{"compound": "tetragonal WB", "method": "PBEsol", "calculated band gap [eV]": 0.00, "experimental value": "band gap 0 eV (a metal, no gap)"}
{"compound": "cubic K3Sb", "space_group": "Fm-3m", "system": "Sb vacancy", "method": "r2SCAN+rVV10 with HSE06 band edges", "luminescence band width at 300 K for capture of an electron by the defect with charge +2 [eV]": 0.29}
{"compound": "In4P3Bi", "space_group": "P-43m", "method": "PBEsol+D3", "minimum optical phonon frequency ω_min at the Γ point (imaginary modes negative) [cm^-1]": 40.15}
{"compound": "orthorhombic CoPd2 intermetallic", "space_group": "Cmcm, #63", "method": "r²SCAN", "remark": "without LO-TO splitting", "highest Γ-point phonon frequency [cm^-1]": 227}
{"compound": "Sr5Pb3F", "space_group": "Fmmm", "system": "neutral Pb vacancy (9-fold site), 36-atom cell, from the pure elements", "method": "HSE06", "remark": "doubtful: it includes the strain energy of another functional's geometry", "defect formation energy [eV]": 0.84}
{"compound": "monoclinic SnCs2I4Br2", "space_group": "C2/m, #12", "method": "HSE06", "calculated band gap [eV]": 1.02, "experimental value": "SnCs2I4Br2 (alloy, Fm-3m): band gap 1.4 eV (film, from diffuse reflectance spectra)"}
{"compound": "orthorhombic MnNdAsTe", "space_group": "Pmmn, #59", "method": "r2SCAN+rVV10", "remark": "4f moments left out", "net magnetic moment μ [Bohr magnetons per atom]": 0.00}
{"compound": "Yb", "space_group": "P63/mmc", "method": "r²SCAN", "spectral extent of optical hyperbolicity [eV]": 0.00, "mean interband ε″ (800–2500 nm)": 34}
{"compound": "Ta4Re", "space_group": "R-3m", "method": "AM05", "remark": "without LO-TO splitting", "highest Γ-point phonon frequency [cm^-1]": 196}
{"compound": "orthorhombic Sr2Bi3 intermetallic", "space_group": "Pnna, #52", "method": "r2SCAN+rVV10", "mean Sr Bader volume [Å3]": 21.4, "mean Bi Bader volume [Å3]": 44.1}
{"compound": "monoclinic Fe2Pd6Ga intermetallic", "space_group": "C2/m, #12", "method": "r²SCAN", "V/N [Å3/atom]": 14.4}
{"compound": "rhombohedral BaIr intermetallic", "space_group": "R-3m, #166", "method": "PBEsol", "V/N [Å3/atom]": 35.5}
{"compound": "hexagonal La3Ni2Pt13 intermetallic", "space_group": "P6/mmm, #191", "method": "r²SCAN", "magnetisation μ0M [T]": 0.026, "P(EF) [%]": -13}
{"compound": "zinc-blende BP", "space_group": "F-43m", "method": "HSE06", "median of the energy distribution of optical transitions [eV]": 7.220, "orientationally averaged effective hole mass (harmonic average) [m0]": 0.270}
{"compound": "BaZnSn", "space_group": "P63/mmc", "method": "HSE06", "calculated Eg (with SOC) [eV]": 0.00}
{"compound": "SbSiSe3", "space_group": "R-3", "method": "r2SCAN and r2SCAN+rVV10", "optical permittivity ε_opt": 11.1, "lattice contribution to the static dielectric constant": 19.0, "refr. index": 3.33, "birefringence": 0.885, "reflectance R (hν < Eg)": 0.290, "electronic polarizability αe [Å³ per formula unit]": 24.3}
{"compound": "rhombohedral bismuth magnesium oxide BiMgO3", "space_group": "R3, #146", "method": "r²SCAN", "single-crystal elastic constant C15 [GPa]": -11.4}
{"compound": "orthorhombic KInSe2O6", "space_group": "Pnma, #62", "method": "r²SCAN", "energy separation between the two highest valence bands [eV]": 0.00}
{"compound": "monoclinic strontium copper antimonide Sr3Cu2Sb4", "space_group": "C2/m, #12", "method": "r2SCAN+rVV10", "N(EF) with SOC [per eV per atom]": 0.011}
{"compound": "R3m GeTe(11-20) on I-42d CdSnP2(101)", "method": "r2SCAN+rVV10", "work of separation [J/m^2]": 0.868, "minimum atom–atom distance between film and substrate [Å]": 2.39, "interfacial dipole energy [eV]": 0.792}
{"compound": "SrCuAu4Ga2", "space_group": "R-3m", "method": "r²SCAN", "bulk modulus B0 [GPa]": 80}
{"compound": "orthorhombic MoMg4TeO10", "space_group": "Amm2, #38", "method": "HSE06", "calculated band gap [eV]": 3.56}
{"compound": "hexagonal K3SiNO3F6", "space_group": "P63/mmc, #194", "method": "r²SCAN", "percent change in lattice parameter a per 1% change in volume": 0.28, "% change in c per 1% change in cell volume": 0.43}
{"compound": "trigonal ordered HfSe1.5S0.5", "space_group": "P-3m1, #164", "system": "mobile holes (h⁺)", "method": "HSE06 with spin–orbit coupling", "S (600 K, doping 1e+18 cm⁻³) [μV K⁻¹]": 575, "S (600 K, doping 1e+19 cm⁻³) [μV K⁻¹]": 380, "S (600 K, doping 1e+20 cm⁻³) [μV K⁻¹]": 199, "S (600 K, doping 1e+21 cm⁻³) [μV K⁻¹]": 64}
{"compound": "trigonal cesium mercury cadmium fluoride Cs3Hg2CdF9", "space_group": "P-3m1, #164", "method": "r²SCAN", "EFG Vzz (Cd) [×10²¹ V/m²]": 0.25, "EFG asymmetry (Cd)": 0.00}
{"compound": "LaMgCuGa2", "space_group": "I-4m2", "method": "r²SCAN", "bare Drude plasma energy [eV]": 4.97, "minimum Drude plasma frequency over polarization directions [eV]": 4.66, "lowest plasmon energy [eV]": 12.92, "localised surface plasmon Q factor (−ε1/ε2) for 633 nm light": 0.18, "solar absorptivity of the opaque material [%]": 42, "visible transmittance T_vis at a film thickness of 10 nm [%]": 30}
{"compound": "SrPt4Zn8", "space_group": "I4/mmm", "method": "r²SCAN", "single-crystal elastic constant C11 [GPa]": 204, "single-crystal elastic constant C12 [GPa]": 62.0, "single-crystal elastic constant C13 [GPa]": 77.1, "single-crystal elastic constant C33 [GPa]": 261, "single-crystal elastic constant C44 [GPa]": 36.4, "single-crystal elastic constant C66 [GPa]": 21.8}
{"compound": "trigonal tin vanadium iodide SnV2I6", "space_group": "P-31m, #162", "method": "r2SCAN+rVV10", "remark": "the magnetic order is undecided", "largest local moment [Bohr magnetons]": 2.68, "magnetisation μ0M [T]": 0.22, "lowest energy among non-FM spin configurations, referenced to FM [meV per magnetic atom]": 0.0}
{"compound": "tetragonal copper aluminum germanide Cu15Al4Ge", "space_group": "P4/mmm, #123", "method": "r²SCAN", "reflectivity (450 nm) [%]": 48, "reflectivity (550 nm) [%]": 52, "reflectivity (633 nm) [%]": 82, "reflectivity (650 nm) [%]": 83}
{"compound": "monoclinic Co2Fe intermetallic", "space_group": "C2/c, #15", "method": "SevenNet-0 (machine-learned potential)", "minimum optical phonon frequency ω_min at the Γ point (imaginary modes negative) [cm^-1]": 107.6}
{"compound": "rhombohedral bismuth gold selenide BiAuSe2", "space_group": "R-3m, #166", "method": "r2SCAN+rVV10", "∂Eg/∂p [meV/GPa]": 143, "calculated band gap volume deformation potential [eV]": -5.00, "calculated hydrostatic deformation potential of the lowest direct gap (dE/d ln V) [eV]": -3.78, "bulk modulus −V(∂P/∂V) [GPa]": 34.9}
{"compound": "BaCo2Ge2", "space_group": "I4/mmm", "method": "r²SCAN", "mass per unit volume [g cm⁻³]": 6.59, "energy relative to the most stable decomposition products [meV/atom]": 53, "E_coh [eV atom⁻¹]": 4.18, "electronic density of states at the Fermi level N(EF) [per eV per atom]": 0.29}